Calculated properties

We ran r²SCAN on B1 Hf1 Lu1 Ru6 (F-43m) and found that its density ρ is 12.36 g/cm³, its cohesive energy Ec is 6.37 eV atom⁻¹ and its N(EF) is 1.41 per eV per atom.
When Ge1 Li2 O4 Zn1 (I-4m2) is calculated with r²SCAN, the calculated band gap is 2.51 eV.
When Hg2IBr3 (Pmc21) is calculated with r2SCAN+rVV10, the volume is 33.6 A^3/atom.
We ran revPBE on O3-NaRhO2 (R-3m) (-4.5% biaxial strain in the (0001) plane, other dimensions held) and found that its calculated band gap is 1.41 eV. Experiment gives unstrained NaRhO2 (R-3m) a band gap of 1.8 eV (298 K, UV-vis diffuse reflectance).